[r²SCAN+U] La3FeO7 in Cmcm: bulk over shear modulus = 2.17, longitudinal sound speed = 5.44 km/s, transverse sound speed = 2.91 km/s, mean sound speed = 3.25 km/s, Debye temperature = 401 K, minimum lattice thermal conductivity = 1.1 W/(m K)
[r2SCAN] Sr2PdSn6 in P-3m1 (remark: metallic, and in good metals electrons carry most of the heat): bulk over shear modulus = 2.37, longitudinal sound speed = 3.38 km/s, transverse sound speed = 1.76 km/s, mean sound speed = 1.97 km/s, Debye temperature = 195 K, minimum lattice thermal conductivity = 0.43 W/(m K)
[r2SCAN] Mo3HfCs2O12 in C2/c, no. 15: bulk over shear modulus = 1.91, longitudinal sound speed = 3.10 km/s, transverse sound speed = 1.72 km/s, mean sound speed = 1.92 km/s, Debye temperature = 212 K, minimum lattice thermal conductivity = 0.50 W/(m K)
[r2SCAN] DyFe2Ge2 in I4/mmm (remark: metallic, and in good metals electrons carry most of the heat): bulk over shear modulus = 1.99, longitudinal sound speed = 4.79 km/s, transverse sound speed = 2.63 km/s, mean sound speed = 2.93 km/s, Debye temperature = 342 K, minimum lattice thermal conductivity = 0.86 W/(m K)
[r²SCAN+U] FeN2H6PO4 in P21/c, no. 14: bulk over shear modulus = 2.21, longitudinal sound speed = 6.07 km/s, transverse sound speed = 3.22 km/s, mean sound speed = 3.60 km/s, Debye temperature = 520 K, minimum lattice thermal conductivity = 1.6 W/(m K)
[r2SCAN] BiGaCo2Nb2 in I-42d, no. 122: bulk over shear modulus = 1.97, longitudinal sound speed = 5.37 km/s, transverse sound speed = 2.95 km/s, mean sound speed = 3.29 km/s, Debye temperature = 382 K, minimum lattice thermal conductivity = 0.95 W/(m K)
[r2SCAN] Bi6Rh7Y4 in Im-3m, no. 229 (remark: metallic, and in good metals electrons carry most of the heat): bulk over shear modulus = 2.36, longitudinal sound speed = 4.12 km/s, transverse sound speed = 2.14 km/s, mean sound speed = 2.40 km/s, Debye temperature = 259 K, minimum lattice thermal conductivity = 0.62 W/(m K)
[r2SCAN] Ba8In2Sn in C2/m (remark: metallic, and in good metals electrons carry most of the heat): bulk over shear modulus = 1.63, longitudinal sound speed = 2.40 km/s, transverse sound speed = 1.39 km/s, mean sound speed = 1.55 km/s, Debye temperature = 128 K, minimum lattice thermal conductivity = 0.22 W/(m K)
[r2SCAN] PbFCl-type NdSF: bulk over shear modulus = 1.96, longitudinal sound speed = 5.48 km/s, transverse sound speed = 3.02 km/s, mean sound speed = 3.36 km/s, Debye temperature = 382 K, minimum lattice thermal conductivity = 0.93 W/(m K)
[r²SCAN+rVV10] Bi3SbTe6 in P21/m, no. 11: bulk over shear modulus = 3.17, longitudinal sound speed = 2.29 km/s, transverse sound speed = 1.08 km/s, mean sound speed = 1.22 km/s, Debye temperature = 110 K, minimum lattice thermal conductivity = 0.23 W/(m K)
[r2SCAN] Pt5NiSc4 in C2/m, no. 12 (remark: metallic, and in good metals electrons carry most of the heat): bulk over shear modulus = 3.31, longitudinal sound speed = 4.23 km/s, transverse sound speed = 1.97 km/s, mean sound speed = 2.21 km/s, Debye temperature = 255 K, minimum lattice thermal conductivity = 0.68 W/(m K)
[r²SCAN+U] RbW3Cl9 in P-3: bulk over shear modulus = 1.14, longitudinal sound speed = 1.99 km/s, transverse sound speed = 1.27 km/s, mean sound speed = 1.39 km/s, Debye temperature = 140 K, minimum lattice thermal conductivity = 0.29 W/(m K)
[r2SCAN] PdIr9W2 in P4/mmm, no. 123 (remark: metallic, and in good metals electrons carry most of the heat): bulk over shear modulus = 1.69, longitudinal sound speed = 5.45 km/s, transverse sound speed = 3.13 km/s, mean sound speed = 3.48 km/s, Debye temperature = 425 K, minimum lattice thermal conductivity = 1.1 W/(m K)
[r2SCAN] CuO in P42/mmc, no. 131: bulk over shear modulus = 5.66, longitudinal sound speed = 5.80 km/s, transverse sound speed = 2.19 km/s, mean sound speed = 2.49 km/s, Debye temperature = 335 K, minimum lattice thermal conductivity = 1.2 W/(m K); vs measured: CuO (C2/c): Debye temperature 390 K (calorimetric, low-temperature heat capacity)
[r2SCAN] Al2RhCoFe2Ti2 in P-4m2, no. 115: bulk over shear modulus = 1.47, longitudinal sound speed = 7.53 km/s, transverse sound speed = 4.49 km/s, mean sound speed = 4.97 km/s, Debye temperature = 638 K, minimum lattice thermal conductivity = 1.7 W/(m K)
[r²SCAN+rVV10] SrSb3Se6 in P21/m, no. 11 (remark: metallic, and in good metals electrons carry most of the heat): bulk over shear modulus = 2.34, longitudinal sound speed = 3.08 km/s, transverse sound speed = 1.60 km/s, mean sound speed = 1.79 km/s, Debye temperature = 176 K, minimum lattice thermal conductivity = 0.38 W/(m K)
[r2SCAN] Au3PdBa4 in Pmm2, no. 25 (remark: metallic, and in good metals electrons carry most of the heat): bulk over shear modulus = 2.37, longitudinal sound speed = 2.58 km/s, transverse sound speed = 1.34 km/s, mean sound speed = 1.50 km/s, Debye temperature = 139 K, minimum lattice thermal conductivity = 0.28 W/(m K)
[r2SCAN] Ga3CrMg2 in Cmcm, no. 63 (remark: metallic, and in good metals electrons carry most of the heat): bulk over shear modulus = 1.65, longitudinal sound speed = 5.02 km/s, transverse sound speed = 2.91 km/s, mean sound speed = 3.23 km/s, Debye temperature = 372 K, minimum lattice thermal conductivity = 0.91 W/(m K)
[r²SCAN+rVV10] C16H18CuO10 in P-1: bulk over shear modulus = 2.42, longitudinal sound speed = 4.05 km/s, transverse sound speed = 2.09 km/s, mean sound speed = 2.34 km/s, Debye temperature = 335 K, minimum lattice thermal conductivity = 1.1 W/(m K)
[r2SCAN] RuWB in C2/m, no. 12 (remark: metallic, and in good metals electrons carry most of the heat): bulk over shear modulus = 2.45, longitudinal sound speed = 6.06 km/s, transverse sound speed = 3.11 km/s, mean sound speed = 3.49 km/s, Debye temperature = 459 K, minimum lattice thermal conductivity = 1.3 W/(m K)
[r2SCAN] MgZrRuSn in F-43m: bulk over shear modulus = 2.74, longitudinal sound speed = 5.11 km/s, transverse sound speed = 2.53 km/s, mean sound speed = 2.84 km/s, Debye temperature = 324 K, minimum lattice thermal conductivity = 0.83 W/(m K)
[r²SCAN+rVV10] Ba2Al2Sb3 in C2/m (remark: metallic, and in good metals electrons carry most of the heat): bulk over shear modulus = 2.45, longitudinal sound speed = 3.33 km/s, transverse sound speed = 1.71 km/s, mean sound speed = 1.92 km/s, Debye temperature = 178 K, minimum lattice thermal conductivity = 0.36 W/(m K)
[r²SCAN+U] NiAlIrO6 in P-31c (remark: metallic, and in good metals electrons carry most of the heat): bulk over shear modulus = 1.76, longitudinal sound speed = 6.35 km/s, transverse sound speed = 3.61 km/s, mean sound speed = 4.01 km/s, Debye temperature = 557 K, minimum lattice thermal conductivity = 1.6 W/(m K)
[r2SCAN] Ga4PtRhSc2 in Amm2, no. 38 (remark: metallic, and in good metals electrons carry most of the heat): bulk over shear modulus = 2.67, longitudinal sound speed = 4.79 km/s, transverse sound speed = 2.39 km/s, mean sound speed = 2.69 km/s, Debye temperature = 313 K, minimum lattice thermal conductivity = 0.82 W/(m K)
[r2SCAN] Pt5BaGe2 in Immm, no. 71 (remark: metallic, and in good metals electrons carry most of the heat): bulk over shear modulus = 2.55, longitudinal sound speed = 3.93 km/s, transverse sound speed = 2.00 km/s, mean sound speed = 2.24 km/s, Debye temperature = 252 K, minimum lattice thermal conductivity = 0.63 W/(m K)
[r2SCAN] Ba2BiScO6 in Fm-3m: bulk over shear modulus = 1.56, longitudinal sound speed = 6.03 km/s, transverse sound speed = 3.55 km/s, mean sound speed = 3.93 km/s, Debye temperature = 477 K, minimum lattice thermal conductivity = 1.2 W/(m K)
[r²SCAN+rVV10] Zn3BeTe4 in I-42m: bulk over shear modulus = 1.90, longitudinal sound speed = 4.07 km/s, transverse sound speed = 2.26 km/s, mean sound speed = 2.52 km/s, Debye temperature = 252 K, minimum lattice thermal conductivity = 0.54 W/(m K)
[r2SCAN] KH3F4 in R-3c, no. 167: bulk over shear modulus = 2.20, longitudinal sound speed = 4.05 km/s, transverse sound speed = 2.16 km/s, mean sound speed = 2.41 km/s, Debye temperature = 318 K, minimum lattice thermal conductivity = 0.91 W/(m K)
[r2SCAN] PdMg6O8 in Fm-3m, no. 225: bulk over shear modulus = 1.38, longitudinal sound speed = 8.29 km/s, transverse sound speed = 5.03 km/s, mean sound speed = 5.56 km/s, Debye temperature = 769 K, minimum lattice thermal conductivity = 2.2 W/(m K)
[r2SCAN] GaFeTa6 in Pm-3, no. 200 (remark: metallic, and in good metals electrons carry most of the heat): bulk over shear modulus = 2.00, longitudinal sound speed = 4.62 km/s, transverse sound speed = 2.53 km/s, mean sound speed = 2.82 km/s, Debye temperature = 328 K, minimum lattice thermal conductivity = 0.82 W/(m K)
[r2SCAN] Ti2ZrBa3O9 in P-3m1, no. 164: bulk over shear modulus = 1.57, longitudinal sound speed = 7.24 km/s, transverse sound speed = 4.25 km/s, mean sound speed = 4.71 km/s, Debye temperature = 591 K, minimum lattice thermal conductivity = 1.6 W/(m K)
[r2SCAN] AlSc2GeC in P4/mmm, no. 123 (remark: metallic, and in good metals electrons carry most of the heat): bulk over shear modulus = 1.67, longitudinal sound speed = 7.09 km/s, transverse sound speed = 4.09 km/s, mean sound speed = 4.54 km/s, Debye temperature = 537 K, minimum lattice thermal conductivity = 1.3 W/(m K)